{"formula": "PrIr3B2 (P6/mmm, 6 atoms per cell, 300 K, powder XRD)", "source": "measured", "unit cell volume [Å³]": 81.54}
{"formula": "PbNb2O6 (changbaiite, R3m, hexagonal axes, 81 atoms per cell)", "source": "measured", "unit cell volume [Å³]": 1103}
{"formula": "BaSbPt (P-6m2, 3 atoms per cell)", "source": "measured", "unit cell volume [Å³]": 86.99}
{"formula": "TiO2 (rutile, P42/mnm, Z = 2, single crystal)", "source": "measured", "unit cell volume [Å³]": 62.61}
{"formula": "GaP (cubic, F-43m, 8 atoms per cell, 300 K)", "source": "measured", "unit cell volume [Å³]": 162}
{"formula": "BaSb2O6 (PbSb2O6 type, P-31m, Z = 1)", "source": "measured", "unit cell volume [Å³]": 139.9}
{"formula": "LaIn2Rh (Cmcm, Z = 4, diffraction)", "source": "measured", "unit cell volume [Å³]": 365.5}
{"formula": "DyPdBi (half-Heusler, MgAgAs-type (C1b), F-43m, Z = 4, powder X-ray diffraction)", "source": "measured", "unit cell volume [Å³]": 291.4}